First-principles data

| Compound | Symmetry | Case | Functional | Remark | Maximum zone-center phonon frequency (no LO-TO splitting) [1/cm] | measured |
|---|---|---|---|---|---|---|
| PdCu | P-6m2, hexagonal | - | DFT (PBEsol) | without LO-TO splitting | 249 | - |
| KAgSnCl6 | P312 | - | DFT-LDA | without LO-TO splitting | 289 | - |
| Co4AuSc | F-43m, cubic | - | DFT (PBEsol) | without LO-TO splitting | 328 | - |
| BiSO | I4/mmm, tetragonal | - | DFT (PBEsol) | without LO-TO splitting | 506 | - |
| ilmenite-type SnCaO3 | - | +2% biaxial strain parallel to (0001) | r2SCAN meta-GGA | without LO-TO splitting | 603 | - |
| MgCoCr4O8 | F-43m | - | r2SCAN+U | without LO-TO splitting | 685 | - |
| CdSn2Se2Te | P3m1 | -3% biaxial strain in the (0001) plane | DFT (PBEsol) | without LO-TO splitting | 154 | - |
| Pb3S2Se | P-3m1 | - | DFT-LDA | without LO-TO splitting | 233 | - |
| NiCo2FeN | P4/mmm, tetragonal | in the FeCo2PdN lattice | HSE06 hybrid DFT | without LO-TO splitting | 679 | - |
| IrBr3 | C2/m | - | r2SCAN+rVV10 | without LO-TO splitting | 225 | - |
| VN2F4 | P-1, triclinic | - | HSE06+D3(BJ) | without LO-TO splitting | 2480 | - |
| GaMo2C MAX phase | P63/mmc, hexagonal | [1-100] axis strained uniaxially by +1% | HSE06 hybrid DFT | without LO-TO splitting | 637 | - |
| HgGeS | Pmmn, orthorhombic | - | r2SCAN+rVV10 | has imaginary modes; without LO-TO splitting | 305 | - |
| GeSiO4 | P2/c | - | r2SCAN meta-GGA | without LO-TO splitting | 879 | - |
| AlGaSSe2 | Cc, monoclinic | -4.5% equibiaxial strain in (001), other strain components zero | PET-MAD-S 1.6 (machine-learned potential) | without LO-TO splitting | 504 | - |
| PbMg3Se4 | Pmmm, orthorhombic | - | DFT (PBEsol) | without LO-TO splitting | 251 | - |
| RuNO2F6 | Cmmm, orthorhombic | - | r2SCAN+D3(BJ) | without LO-TO splitting | 2451 | - |
| Zn3Cd4S6Se | R3m, rhombohedral | at 1 GPa | r2SCAN meta-GGA | without LO-TO splitting | 341 | - |
| cubic WMgSr2O6 | - | - | r2SCAN meta-GGA | has imaginary modes; without LO-TO splitting | 873 | WMgSr2O6 (I4/m): highest zone-centre phonon = 857 cm⁻¹ (powder, Raman) |
| NiHg | Pm-3m, cubic | - | DFT (PBEsol) | without LO-TO splitting | 185 | - |
| BeCsSb | P-6m2, hexagonal | - | PET-OMAD-S (machine-learned potential) | without LO-TO splitting | 479 | - |
| Al2CoTi2 | R3m, rhombohedral | - | SevenNet-0 (machine-learned potential) | without LO-TO splitting | 378 | - |
| 3R-Ta2CS2 | - | - | r2SCAN+D3(BJ) | without LO-TO splitting | 603 | - |
| PbSbO2Cl | Cmcm | - | r2SCAN meta-GGA | without LO-TO splitting | 579 | - |
| VP2 | C2/m, monoclinic | [001] axis strained uniaxially by +0.8% | PET-MAD-S 1.6 (machine-learned potential) | without LO-TO splitting | 421 | - |
| arsenopyrite (FeAsS) | - | - | r2SCAN meta-GGA | without LO-TO splitting | 454 | - |
| KSn4P3O12 | R3c, rhombohedral | - | r2SCAN meta-GGA | without LO-TO splitting | 1083 | - |
| SbN9 | R-3 | at 8 GPa | rVV10 | without LO-TO splitting | 2141 | - |
| ordered AlAs0.2Sb0.8 | R3m, rhombohedral | at 1.5 GPa | r2SCAN meta-GGA | without LO-TO splitting | 370 | - |
| GeZr2S3Se3 | P3m1, trigonal | +0.75% biaxial strain parallel to (10-10) | r2SCAN+rVV10 | without LO-TO splitting | 340 | - |
| SnIrCa | P4/nmm, tetragonal | - | DFT (PBEsol) | without LO-TO splitting | 209 | - |
| Al3Ag2La | P6/mmm, hexagonal | - | HSE06 hybrid DFT | without LO-TO splitting | 367 | - |